{"formula": "tetragonal intermetallic YMgGa3", "sg": "I-4m2", "xc": "r2SCAN meta-GGA", "unscreened plasma energy of free electrons [eV]": 4.88, "least unscreened plasma energy over polarisations [eV]": 4.35, "lowest plasmon [eV]": 13.63, "plasmonic quality −ε1/ε2 at 633 nm": 0.00, "sunlight absorbed by an opaque piece [%]": 39, "daylight through a 10 nm film [%]": 18}
{"formula": "orthorhombic rubidium oxide Rb2O2", "sg": "Immm", "xc": "PBEsol, with the gap widened to HSE06's", "electronic permittivity with the gap widened to HSE06's": 2.5, "static permittivity with the gap widened to HSE06's": 5.9}
{"formula": "trigonal rubidium erbium cadmium bromide RbErCdBr6", "sg": "P-31c", "xc": "r2SCAN+rVV10", "remark": "4f levels left out", "calculated least direct gap [eV]": 4.02}
{"formula": "monoclinic sodium thorium tin telluride Na2ThSnTe4", "sg": "P2/m", "xc": "r2SCAN+rVV10", "electrons per atom (filled shells, Th 6d)": 2.4, "electrons per atom (filled shells, Th 5f)": 0.6, "band centre from the valence band top (filled shells, Th 5f) [eV]": -1.56, "electrons per atom (filled shells, Sn 5s)": 1.9, "band centre from the valence band top (filled shells, Sn 5s) [eV]": -5.52, "electrons per atom (filled shells, Sn 5p)": 1.8}
{"formula": "monoclinic sodium thulium iodide Na3TmI6", "sg": "C2", "xc": "r2SCAN+rVV10", "formation energy [eV per atom]": -1.5}
{"formula": "L-FMg2N", "case": "N vacancy (V_N), at the chemical potential limit most favorable to the defect", "xc": "r2SCAN with HSE06 band edges", "remark": "further charges may be stable", "formation energy with Fermi level at valence band top (charge +3) [eV]": -2.36, "formation energy with Fermi level at valence band top (charge +2) [eV]": -1.73, "formation energy with Fermi level at valence band top (charge +1) [eV]": -0.49, "formation energy with Fermi level at valence band top (charge 0) [eV]": 3.07}
{"formula": "Bi6AmO12", "sg": "R-3", "xc": "r2SCAN meta-GGA", "calculated least direct gap [eV]": 0.40, "calculated band gap with spin-orbit coupling [eV]": 0.27}
{"formula": "chalcopyrite CdSiAs2", "sg": "I-42d", "case": "+2% uniaxial strain along [001], other dimensions held", "xc": "AM05", "calculated smallest direct gap [eV]": 0.525, "lab value": "unstrained CdSiAs2 (I-42d): band gap = 1.55 eV"}
{"formula": "rhombohedral copper magnesium selenide Cu2MgSe2", "sg": "R-3m", "xc": "r2SCAN meta-GGA", "rms displacement at 298 K (Cu, c) [Å]": 0.116, "rms displacement at 298 K (Cu, perpendicular to c) [Å]": 0.166, "rms displacement at 298 K (Mg, c) [Å]": 0.094, "rms displacement at 298 K (Mg, perpendicular to c) [Å]": 0.125, "rms displacement at 298 K (Se, c) [Å]": 0.089, "rms displacement at 298 K (Se, perpendicular to c) [Å]": 0.099}
{"formula": "SrIr5Zn7", "sg": "Imm2", "xc": "r2SCAN meta-GGA", "shear modulus [GPa]": 59.7, "Young's modulus [GPa]": 158, "Poisson ratio": 0.32, "density [g/cm³]": 12.1, "hydrostatic bulk modulus [GPa]": 146, "universal anisotropy index": 0.68}
{"formula": "MgCdZn2Te4", "sg": "I-4", "case": "(110) surface, another cut", "xc": "r2SCAN meta-GGA", "surface energy [J/m²]": 0.6}
{"formula": "film of oP10-CrB4(100) on α-MoB(001)", "xc": "r2SCAN+rVV10", "work of separation [J/m²]": 4.53, "shortest distance across [Å]": 1.87, "contact potential [eV]": -0.793}
{"formula": "cubic intermetallic TiCr2Mn", "sg": "F-43m", "xc": "r2SCAN meta-GGA", "nearest neighbours (Cr–Cr) [Å]": 2.58, "nearest neighbours (Ti–Cr) [Å]": 2.58, "nearest neighbours (Ti–Mn) [Å]": 2.58}
{"formula": "monoclinic lanthanum yttrium oxide LaY7O12", "sg": "C2/c", "case": "substitutional N impurity at the O site (N_O), site (0.11, 0.13, 0.76), multiplicity 8, Wyckoff letter f", "xc": "r2SCAN with HSE06 band edges", "zero phonon line (electron capture at charge 0) [eV]": 3.15, "relaxation energy (electron capture at charge 0) [eV]": 0.99, "mean phonon energy (electron capture at charge 0) [meV]": 50, "lower bound on the Huang Rhys factor (electron capture at charge 0)": 19.7, "emission peak if radiative (electron capture at charge 0) [eV]": 2.15}
{"formula": "BaNi2Sn2O7", "sg": "I4/mmm", "xc": "SevenNet-0 (machine-learned potential)", "remark": "not the ground state; without LO-TO splitting", "highest zone-center phonon frequency [cm⁻¹]": 615}
{"formula": "orthorhombic Al6Ba3La6O35Re4Sr6", "sg": "Immm", "xc": "HSE06 hybrid DFT", "calculated band gap [eV]": 1.5}
{"formula": "double perovskite Ba2O6TaY", "sg": "Fm-3m", "xc": "BLYP", "lattice constant a [Å]": 8.598, "lab value": "a = 8.435 Å (diffraction)"}
{"formula": "orthorhombic magnesium iron titanium oxide MgFeTi4O10", "sg": "Amm2", "case": "for T = 300 K", "xc": "r2SCAN+U", "lattice thermal conductivity (a) [W/(m K)]": 6.8, "lattice thermal conductivity (b) [W/(m K)]": 8.1, "lattice thermal conductivity (c) [W/(m K)]": 7.8}
{"formula": "a-W25O75", "case": "substitutional Ce impurity at the W site (Ce_W)", "xc": "HSE06 hybrid DFT", "remark": "this method failed its lab check; a learned potential made the glass", "standard deviation over sites of the transition level above valence band (0/-1) [eV]": 0.15, "standard deviation over sites of the transition level above valence band (-1/-2) [eV]": 0.08, "standard deviation over sites of the transition level above valence band (-2/-3) [eV]": 0.42, "standard deviation over sites of the transition level above valence band (0/-2) [eV]": 0.07}
{"formula": "trigonal rubidium mercury gallium iodide RbHgGa2I8", "sg": "P-3", "xc": "r2SCAN+rVV10", "mean electron effective mass [electron masses]": 0.49}
{"formula": "rhombohedral calcium lanthanum copper germanide Ca2LaCu2Ge2", "sg": "R-3m", "xc": "r2SCAN+rVV10", "field gradient Vzz (Ge) [×10²¹ V/m²]": 0.71, "field gradient's asymmetry (Ge)": 0.00, "quadrupole coupling size (Ge) [MHz]": 3.37, "highest NQR line (Ge) [MHz]": 0.562}
{"formula": "orthorhombic Ca2Si", "sg": "Pnma", "case": "(100) surface plane, terminated by Ca over Ca, from the bulk band edges", "xc": "HSE06 hybrid DFT", "surface ionization energy [eV]": 2.4}
{"formula": "hexagonal AsC2GeTa4", "sg": "P-6m2", "xc": "r2SCAN meta-GGA", "unscreened plasma energy of free electrons [eV]": 4.29, "least unscreened plasma energy over polarisations [eV]": 4.15, "lowest plasmon [eV]": 22.08, "plasmonic quality −ε1/ε2 at 633 nm": 0.09, "sunlight absorbed by an opaque piece [%]": 43, "daylight through a 10 nm film [%]": 24}
{"formula": "orthorhombic intermetallic La3Ag2Ga3", "sg": "Cmcm", "xc": "r2SCAN meta-GGA", "nearest neighbours (Ga–Ga) [Å]": 2.53, "nearest neighbours (Ag–Ga) [Å]": 2.70, "nearest neighbours (La–Ga) [Å]": 3.16, "nearest neighbours (La–Ag) [Å]": 3.19}